According to GFN1-xTB (tight binding), B5N3As2 (Cm, no. 8) (+1% biaxial strain in the (001) plane) has a computed min. direct gap of 2.442 eV.
According to evGW@r²SCAN, ZrBi2ZnO6 (R3, no. 146) has a computed min. direct gap of 4.650 eV.
According to CAM-B3LYP, AlTl4AgSe8 (P-42m, no. 111) (on the lattice of AgIn4AlSe8) has a computed min. direct gap of 3.135 eV.
At the HSE06@PBE level, AlInP2 (P-4m2, no. 115) (+2% uniaxial strain along [001]) shows a computed min. direct gap of 2.452 eV. When Al0.5In0.5P (alloy, F-43m) is measured, the smallest direct gap is 2.61 eV (film, 6e+17 carriers per cm³, p-type cladding layer in laser structure, photoreflectance).
At the B1WC level, Zn5SSe3Te (R3m, no. 160) shows a computed min. direct gap of 1.270 eV.
At the HSE06 level, CsNaMg2P2 (P4mm) shows a computed min. direct gap of 1.986 eV.
According to DSH, CH3N3O2Se (P-1, no. 2) (at 2 GPa) has a computed min. direct gap of 7.014 eV.
At the PBEsol level, SnRb2F2Cl4 (C2/m, no. 12) (on the lattice of Rb2GeF2Cl4) shows a computed min. direct gap of 3.160 eV.
According to PBEsol, Zn2Cd2MgO5 (I-4m2, no. 119) has a computed min. direct gap of 0.358 eV.
According to B1WC, chalcopyrite AgGaSe2 (I-42d) has a computed min. direct gap of 1.329 eV. In the lab, AgGaSe2 (I-42d) shows a band gap of 1.7 eV (optical absorption edge).
At the HSE06 level, Zn3Pb2Se3Te2 (R3m, no. 160) (at 1 GPa) shows a computed min. direct gap of 1.681 eV.